Q: What does r²SCAN give for Pt2ZnIn (space group P4/mmm)?
A: The principal component of the electric field gradient at the zinc site is -0.88 ×10²¹ V/m², the ηQ(Zn) is 0.00, the Zn quadrupolar coupling constant CQ (absolute value) is 2.60 MHz, the highest Zn NQR frequency is 0.779 MHz, the principal component of the electric field gradient at the indium site is -5.99 ×10²¹ V/m² and the ηQ(In) is 0.00.

Q: What does rev-vdW-DF2 give for MnRu2Sn (space group R-3m, No. 166) (constrained to the MnRu2Ga lattice)?
A: The average DOS within approximately ±0.4 eV of the Fermi level is 0.593 states/eV per atom and the maximum spin magnetic moment on a single atom is 2.887 μ_B.
Experiment gives unstrained MnRu2Sn (Fm-3m) an ordered moment of 3.4 μB (for Mn, 15 K, neutron powder diffraction).

Q: What does r²SCAN give for BPd6Sc2 (space group P4/mmm, No. 123)?
A: The C_abs/V of a small sphere in water (400–700 nm) is 14 μm²/μm³ and the C_abs/V of a small sphere in water (700–1350 nm) is 2.9 μm²/μm³.

Q: What does r²SCAN give for Ca2Cu2Sn (space group Immm)?
A: The hyperbolic window width is 0.00 eV and the average interband dielectric loss factor ε″ over the 800–2500 nm band is 26.